Simulation summary

1. C8H16N2O4 (P21/c): HSE06 theoretical band-gap energy 6.36 eV
2. AsBaBiO5 (C2/m): HSE06 theoretical band-gap energy 4.26 eV
3. Cd3STe2 (Cc): HSE06+D3 theoretical band-gap energy 1.64 eV
4. Al4SnS7 (Pmn21): HSE06 theoretical band-gap energy 3.87 eV
5. Br6I2PdTl (P1): HSE06 theoretical band-gap energy 0.93 eV
6. Bi4As2Se3S (Cm): HSE06 theoretical band-gap energy 0.58 eV
7. Ca2NaNpO6 (R3): HSE06 theoretical band-gap energy 3.28 eV
8. Bi2O5Ti (Cmc21): HSE06 theoretical band-gap energy 3.92 eV
9. LaPtCl (R-3m): HSE06 theoretical band-gap energy 1.41 eV
10. IrPSe (P213): r2SCAN theoretical band-gap energy 1.73 eV
11. Cs3CuK2Sb2 (R-3m): r2SCAN+rVV10 theoretical band-gap energy 1.67 eV
12. SSeW (P-6m2): HSE06 theoretical band-gap energy 1.18 eV [expt.: SSeW (P3m1): optical gap = 1.9 eV (film, 1 layer, 0 K, photoluminescence)]
13. Br6IrK2Na (R-3): HSE06 theoretical band-gap energy 2.87 eV
14. CdMgSSe (R3m), +1.5% biaxial strain in the (0001) plane: DD-r2SCANH theoretical band-gap energy 2.74 eV
15. AlIr2Zn (I4/mmm): N12 theoretical band-gap energy 0.00 eV
16. AgBa2Cd2CuS5 (Cm), +1.5% biaxial strain in the (001) plane: PBEsol theoretical band-gap energy 0.96 eV